DFT results

[r²SCAN] Mg6Ag3Ga in No. 11: plasma energy = 5.56 eV, rms band velocity at the Fermi level = 8.88 ×10⁵ m/s, bulk resistivity × electron mean free path = 14.9 ×10⁻¹⁶ Ω m², plasma frequency along the direction where it is lowest = 5.33 eV, maximum plasma frequency = 5.71 eV, resistivity–mean free path product along the best axis = 14.0 ×10⁻¹⁶ Ω m²
[r²SCAN+rVV10] film of L12 CuAu3(110) on orthorhombic Bi2S3(100) (remark: this method failed a lab check: work of separation): ideal work of separation (W_sep) = 0.90 J m-2
[r²SCAN+rVV10 shifted to the HSE06 gap] Pb2Sn3S8 in No. 12: RI (long-wavelength limit) = 2.79, clamped-ion dielectric permittivity ε(∞) = 7.78, refractive index at a wavelength of 589 nm = 3.21, long-wavelength birefringence = 0.125, birefringence value (Δn) at λ = 589 nm = 0.199, direct absorption onset at α = 1 μm⁻¹ = 1.94 eV
[GGA-PBEsol] Sr2AlNbO6 in Fm-3m, +1.5% biaxial strain in the (111) plane: total energy per atom referenced to zero strain = 6.076 meV/atom, avg. in-plane stress (+ = tension) = 5.432 GPa
[r²SCAN] BaMg2O3 in No. 36: cell volume per atom = 15.1 Å³ per atom
[r²SCAN] NiAs-type BeTe in P63/mmc: bare conduction-electron plasma energy Ep = 2.45 eV, smallest principal value of unscreened ħω_p = 2.10 eV, lowest plasmon energy = 17.95 eV, solar absorptance of an opaque sample = 57 %, visible light transmittance of a 10 nm film = 15 %, width of the energy range where the principal components of Re ε differ in sign = 0.00 eV
[optB86b-vdW] Ti2Al in No. 63: calculated band-gap energy = 0.00 eV
[HSE06+BSE] Li2UO4 in No. 65 (remark: doubtful): EB of the lowest-lying direct exciton = 1.811 eV
[CAM-B3LYP] Pb3Sn3S4Se2 in No. 156, -3% axial strain along [11-20] at fixed cross-section (remark: doubtful: it relaxed to a cell whose proportions differ from the given one's by over 8%): calculated band-gap energy = 2.76 eV
[r²SCAN] LiNbO3-type PbZnO3 in R3c: energy above the ground-state hull = 12 meV/atom, atomization energy per atom = 3.78 eV/atom, mass density = 8.72 g/cm^3, SOC-corrected formation energy = -1.171 eV/atom
[HSE] CaCoF6 in No. 148: calculated band-gap energy = 3.69 eV
[r²SCAN+rVV10] La6Ga2ON in Fm-3m: plasma energy = 3.31 eV, rms band velocity at the Fermi level = 4.98 ×10⁵ m/s, bulk resistivity × electron mean free path = 23.3 ×10⁻¹⁶ Ω m²
[LC-ωPBE] rhombohedral Bi2Te3 in R-3m, on the r2SCAN+rVV10 structure: calculated minimum direct band gap = 4.45 eV; vs experiment: smallest direct gap = 0.18 eV
[PET-OMat-S (machine-learned potential)] AgPdGa in P-6m2: cell volume per atom = 16.4 Å³ per atom
[r²SCAN+U] Cr3BO6 in No. 62: energy above the ground-state hull = 21 meV/atom, mass density = 4.74 g/cm^3
[r²SCAN with independent particles and G0W0's gap, where absorption reaches 1 per μm] chalcopyrite ZnSnP2 in I-42d, on the r2SCAN structure: calculated optical bandgap (Eg^opt) = 1.71 eV; vs experiment: band gap = 1.45 eV (chalcopyrite)
[AM05] antifluorite Li2O, (110) plane strained biaxially by +2.4%: minimum optical phonon frequency ω_min at the Γ point (imaginary modes negative) = 371.8 1/cm, ε∞ (isotropic average) = 2.894, directionally averaged long-wavelength refractive index = 1.701; vs experiment: unstrained Li2O (Fm-3m): electronic permittivity = 2.68 (infrared reflectivity), refractive index = 1.64 (at 590 nm)
[r²SCAN + SOC] Sr2ZnF6 in No. 64, positive charge carriers (holes) (remark: The holes are so heavy that they may hop rather than move in bands, which the calculation assumes): maximum S²σ/τ at 300 K = 20 ×10¹⁰ W/(m K² s), maximum S²σ/τ at 600 K = 24 ×10¹⁰ W/(m K² s), maximum S²σ/τ at 900 K = 26 ×10¹⁰ W/(m K² s)
[GGA-PBEsol] W2GaC in P63/mmc, at 1.5 GPa: minimum optical phonon frequency ω_min at the Γ point (imaginary modes negative) = 60.54 1/cm
[r²SCAN] NiPt2Ag in R-3m: magnetization M = 0.35 μB per atom
[GGA-PBEsol] ZrSn2O6 in No. 136: ΔHf = -2.27 eV/atom
[r²SCAN+rVV10] Na2ZnSn2S6 in No. 43: ΔHf = -0.85 eV/atom
[HSEsol] marcasite-type OsP2: ΔHf = -0.73 eV/atom; vs experiment: formation enthalpy = -33 kcal/mol (298 K)
[r²SCAN] Sr4CaO5(001) in No. 87: specific surface energy = 0.63 J m-2
[r²SCAN shifted to the HSE06 gap] Rb2PaNp3O12 in No. 1: n (λ = 589 nm, E at 37° to b) = 1.95, real part of the refractive index at 589 nm with the electric field 28° off the a axis = 1.96, n (λ = 589 nm, E at 14° to c) = 1.98
[r²SCAN+rVV10] PdSnS4 in No. 10: elastic stiffness C44 = 9.3 GPa, elastic stiffness C55 = 14.9 GPa, elastic stiffness C66 = 56.2 GPa, elastic stiffness C15 = 7.4 GPa, elastic stiffness C25 = -6.6 GPa, elastic stiffness C35 = 1.1 GPa
[r²SCAN] SrPdN in P42/mmc: EFG tensor eigenvalue Vzz for Sr = -3.78 ×10²¹ V/m², (Vxx − Vyy)/Vzz at the Sr site = 0.00, abs(CQ) for Sr = 27.9 MHz, highest-frequency Sr NQR line = 4.64 MHz, EFG tensor eigenvalue Vzz for N = -1.01 ×10²¹ V/m², (Vxx − Vyy)/Vzz at the N site = 0.16
[r²SCAN shifted to the HSE06 gap] Cs2Mg(SeO3)2 in No. 166: direct absorption onset at α = 1 μm⁻¹ = 6.02 eV, calculated excess of the optical onset over the energy gap = 0.02 eV, direct absorption onset at α = 10 μm⁻¹ = 6.03 eV, absorption coefficient at 589 nm from direct transitions = 0.00 per μm, maximum theoretical PV efficiency for a 0.5-micrometer-thick absorber (direct absorption only) = 0.0 %
[GGA-PBEsol] Rh4As4SeS3 in R3 (remark: doubtful): effective mass of electrons = 0.49 m_0
[r²SCAN] Ag4AlGaB2S8 in C2: effective mass of electrons = 0.24 m_0
[r²SCAN+rVV10] film of trigonal Ta2C(0001) on tetragonal MnPd(110): ideal work of separation (W_sep) = 4.52 J m-2, shortest distance across the interface = 2.68 Å, ΔΦ (Ta2C relative to MnPd) = 0.84 eV
[r²SCAN with HSE06 band edges] Ca2Al2Sn2O9 in No. 60, Vac_Sn center, growth conditions most conducive to defect formation: E_f(q = -2, EF = E_VBM) = 12.27 eV, E_f(q = -3, EF = E_VBM) = 14.59 eV, E_f(q = -4, EF = E_VBM) = 18.34 eV